Q: What does PET-OMat-S (machine-learned potential) give for tetragonal niobium cobalt silicide Nb5CoSi2 (No. 115)?
A: The V/N is 16 Å^3/atom.

Q: What does PBEsol give for trigonal cadmium mercury beryllium telluride CdHgBe2Te4 (No. 156)?
A: The V/N is 28 Å^3/atom.

Q: What does r2SCAN give for a random alloy of Co1.5Ni0.5MnGa (Fm-3m)?
A: The V/N is 12 Å^3/atom.

Task: estimate the r2SCAN+rVV10 result for monoclinic zirconium titanium telluride ZrTiTe3 (No. 11).
Answer: V/N 27 Å^3/atom

Q: What does PBEsol give for monoclinic SiO2 (No. 5) (under biaxial strain of -0.8% in the (010) plane)?
A: The V/N is 15 Å^3/atom.
As measured, unstrained SiO2 (P3221) has a volume of 12.54 Å³/atom (diffraction).

Q: What does PBEsol give for trigonal La2Pd6Sn intermetallic (No. 164)?
A: The V/N is 19 Å^3/atom.

Q: What does r2SCAN give for tetragonal SrCuSeF (No. 129)?
A: The V/N is 18 Å^3/atom.
Measurements on it find a volume of 18.25 Å³/atom (diffraction).

Q: What does PET-MAD-S 1.6 (machine-learned potential) give for cubic SrLaCdIn intermetallic (No. 216)?
A: The V/N is 31 Å^3/atom.

Task: estimate the r2SCAN+rVV10 result for orthorhombic lanthanum cobalt nitride La2CoN (No. 71).
Answer: V/N 24 Å^3/atom

Q: What does PBEsol give for T-YNbO4?
A: The V/N is 12 Å^3/atom.
When YNbO4 (C2/c) is measured, the volume is 12.22 Å³/atom (diffraction).

Q: What does PBEsol give for tetragonal indium aluminum antimonide InAl4Sb5 (No. 82)?
A: The V/N is 30 Å^3/atom.

Q: What does r2SCAN give for monoclinic vanadium phosphide V7P4 (No. 12)?
A: The V/N is 13 Å^3/atom.